{"compound": "ScPd3", "space_group": "Pm-3m", "system": "on the lattice of TiPd3", "method": "rev-vdW-DF2", "remark": "without LO-TO splitting", "top zone-centre optical mode [cm⁻¹]": 246}
{"compound": "LaScTa2O8", "space_group": "I-4", "method": "SevenNet-l3i5 (machine-learned potential)", "atomic volume [Å³ per atom]": 13}
{"compound": "CuAl2SiP4", "space_group": "I-42m", "method": "a learned potential, quasi-harmonic to first order, on a structure that the potential relaxed and DFT didn't", "average linear thermal expansion coefficient at 300 K (machine-learning potential) [10⁻⁶/K]": 3.6, "average Grüneisen parameter at 300 K from a machine-learning potential": 0.56, "(∂P/∂T)_V at 300 K from a machine-learned interatomic potential [MPa/K]": 1.02, "linear thermal expansion coefficient along the a axis at 300 K from a machine-learning potential [10⁻⁶/K]": -9.3, "coefficient of thermal expansion in the b direction at 300 K calculated with a machine learning interatomic potential [10⁻⁶/K]": -9.3, "thermal expansion coefficient along the c axis at 300 K from a machine-learned potential [10⁻⁶/K]": 29.3}
{"compound": "Ga3P2Sb", "space_group": "I-4m2", "experiment": "Ga3P2Sb (alloy, F-43m): band gap 1.7 eV (film, spectroscopic ellipsometry)", "method": "PBEsol0", "calculated Eg (direct) [eV]": 1.843}
{"compound": "K2BeCrF6", "space_group": "I4/mmm", "method": "r2SCAN+U", "remark": "the magnetic order is undecided", "site magnetic moment (max.) [Bohr magnetons]": 3.09, "volume magnetization μ0M [T]": 0.38, "energy of the lowest non-ferromagnetic order relative to the ferromagnetic state [meV per magnetic atom]": 0.0}
{"compound": "double perovskite Cs2NaInCl6", "system": "(110) surface, d_slab = 11.1 Å", "experiment": "bulk Cs2NaInCl6 (Fm-3m): optical gap 4.9 eV (powder, UV-vis absorption)", "method": "PBEsol", "calculated Eg (direct) [eV]": 2.989}
{"compound": "AgCuAl3", "space_group": "P3m1", "method": "SevenNet-l3i5 (machine-learned potential)", "remark": "without LO-TO splitting", "top zone-centre optical mode [cm⁻¹]": 266}
{"compound": "GaAsO3", "space_group": "P6322", "method": "r2SCAN+rVV10", "shear modulus [GPa]": 30, "Young's modulus of elasticity [GPa]": 77}
{"compound": "GdPd6Bi", "space_group": "Fm-3m", "method": "PBE", "site magnetic moment (max.) [Bohr magnetons]": 6.94, "volume magnetization μ0M [T]": 0.58, "magnitude of the spin polarization at the Fermi level [%]": 8, "energy of the lowest non-ferromagnetic order relative to the ferromagnetic state [meV per magnetic atom]": 2}
{"compound": "LiNbS2", "space_group": "R3m", "method": "HSE06", "calculated minimum direct band gap [eV]": 2.02}
{"compound": "beta-PtO2", "experiment": "PtO2 (P-3m1): band gap 1.3 eV (film, optical)", "method": "HSE06", "calculated bandgap [eV]": 2.0}
{"compound": "Na2NiSe2", "space_group": "Cmc21", "method": "r²SCAN", "static k value": 12}
{"compound": "cubic Laves phase HfW2", "system": "uniaxial strain ∥ [111]: -1%", "method": "PBEsol", "electronic density of states near the Fermi level (within about 0.2 eV) [states/eV per atom]": 0.430, "polarization-averaged intraband plasma energy [eV]": 4.784, "intraband plasma energy for polarisation parallel to the basal plane [eV]": 4.780, "free-carrier plasma energy in the c direction [eV]": 4.793, "ρ0λ averaged over transport directions [10⁻¹⁶ Ω m²]": 14.40, "resistivity–mean free path product in the basal plane [10⁻¹⁶ Ω m²]": 14.42}
{"compound": "ordered KI0.5Br0.5", "space_group": "P4/mmm", "method": "PET-OMAD-S (machine-learned potential)", "polycrystalline shear modulus in the Voigt-Reuss-Hill approximation [GPa]": 6.49, "modulus of elasticity (Hill average) [GPa]": 16.68, "ω_max(Γ) of the simulation cell [cm⁻¹]": 128.1, "enthalpy of mixing ΔH_mix from the Fm-3m end members KI and KBr [meV atom⁻¹]": 15.79, "νH": 0.286, "aggregate compressional wave velocity VP [km s⁻¹]": 2.682}
{"compound": "HfCoNiSi2", "space_group": "I-4m2", "system": "-1.5% (100) biaxial strain", "method": "LDA", "electronic density of states near the Fermi level (within about 0.2 eV) [states/eV per atom]": 0.759, "largest atomic spin magnetic moment [Bohr magnetons]": 0.000}
{"compound": "Hg2SnSe4", "space_group": "I-42m", "method": "HSE06", "formation enthalpy [eV/atom]": -0.4}
{"compound": "Rb3WO3F3", "space_group": "R3", "method": "HSE06", "calculated minimum direct band gap [eV]": 6.16}
{"compound": "Ga2HfSe4", "space_group": "P-3m1", "method": "HSE06", "calculated bandgap [eV]": 1.1}
{"compound": "FeHf(BO3)2", "space_group": "P-1", "method": "r2SCAN+U", "calculated density [g cm⁻³]": 5.81}
{"compound": "ZrW3Al2C2", "space_group": "P3m1", "method": "r²SCAN", "bulk modulus K [GPa]": 199}
{"compound": "Lu2B2N", "space_group": "R-3m", "method": "r²SCAN", "photon-energy span of the optically clear window above the lowest-lying plasmon mode [eV]": 0.00, "hyperbolic bandwidth [eV]": 0.15, "CIELAB chroma C*ab": 6, "L*": 68, "a*": 0.00, "CIELAB yellow-blue coordinate b*": 6}
{"compound": "LiRh2Al", "space_group": "Fm-3m", "method": "PBEsol", "resistivity ρ at 300 K [μΩ·cm]": 7}
{"compound": "MnCoPt6", "space_group": "P4/mmm", "system": "[001], [100] shear strain component = +2.25%", "method": "PBEsol", "calculated bandgap [eV]": 0.0}
{"compound": "FeInBr3", "space_group": "Pnma", "method": "r2SCAN+U+rVV10", "calculated density [g cm⁻³]": 4.97, "energy relative to competing phases [meV atom⁻¹]": 3}
{"compound": "sulvanite-type Cu3VSe4", "system": "in the Cu3NbSe4 lattice", "method": "PBEsol", "average nearest-neighbor distance [Å]": 2.370, "⟨dNN⟩ (V site, 4-fold coordination) [Å]": 2.351}
{"compound": "KCu2TaS4", "space_group": "Ama2", "method": "r2SCAN+rVV10", "atomic volume [Å³ per atom]": 23}
{"compound": "NaAl(SO4)2", "space_group": "C2/m", "experiment": "density 2.85 g/cm³ (monoclinic)", "method": "r²SCAN", "calculated density [g cm⁻³]": 2.88, "energy relative to competing phases [meV atom⁻¹]": -5, "atomization energy per atom [eV/atom]": 4.79}
{"compound": "ordered Mo0.75W0.25", "space_group": "Fm-3m", "method": "WC", "electronic density of states near the Fermi level (within about 0.4 eV) [states/eV per atom]": 0.603}
{"compound": "NiRh2O4", "space_group": "Imma", "method": "r2SCAN+U", "energy relative to competing phases [meV atom⁻¹]": 48}
{"compound": "VSi2O6", "space_group": "C2/m", "method": "r2SCAN+rVV10", "calculated density [g cm⁻³]": 3.11, "energy relative to competing phases [meV atom⁻¹]": 46, "atomization energy per atom [eV/atom]": 6.40}
{"compound": "TiSeTe", "space_group": "R3m", "system": "two-dimensional structure, 3 monolayers", "method": "PBE+D3(BJ)", "cleavage energy [J m⁻²]": 0.5}
{"compound": "ordered Sn0.5Ge0.25Si0.25", "space_group": "P-4m2", "system": "+3.6% (001) biaxial strain", "method": "GFN1-xTB (tight binding)", "atomic volume [Å³ per atom]": 29}